{"formula": "Mg2SnO4", "sg": "P4122", "xc": "G0W0@r2SCAN", "minimum direct G0W0 band gap (r2SCAN starting point) [eV]": 5.88, "smallest vertical gap minus band gap by single-shot GW on r2SCAN orbitals [eV]": 0.09}
{"formula": "monoclinic lithium zirconium oxide Li7Zr2O9", "sg": "Cm", "xc": "G0W0@r2SCAN", "minimum direct G0W0 band gap (r2SCAN starting point) [eV]": 6.03, "smallest vertical gap minus band gap by single-shot GW on r2SCAN orbitals [eV]": 0.34}
{"formula": "orthorhombic lead oxide PbO", "sg": "Cmcm", "case": "start: r²SCAN", "xc": "G0W0@r2SCAN", "minimum direct G0W0 band gap (r2SCAN starting point) [eV]": 3.25, "smallest vertical gap minus band gap by single-shot GW on r2SCAN orbitals [eV]": 0.02, "experimental value": "PbO (P4/nmm): smallest direct gap = 2.84 eV (300 K, optical absorption)"}
{"formula": "tetragonal cadmium gallium aluminum selenide CdGaAlSe4", "sg": "I-4", "xc": "G0W0@r2SCAN", "minimum direct G0W0 band gap (r2SCAN starting point) [eV]": 3.13, "smallest vertical gap minus band gap by single-shot GW on r2SCAN orbitals [eV]": 0.00}
{"formula": "cubic Cl6In2Si", "sg": "Fm-3m", "case": "start: r²SCAN", "xc": "G0W0@r2SCAN", "minimum direct G0W0 band gap (r2SCAN starting point) [eV]": 5.05, "smallest vertical gap minus band gap by single-shot GW on r2SCAN orbitals [eV]": 0.85}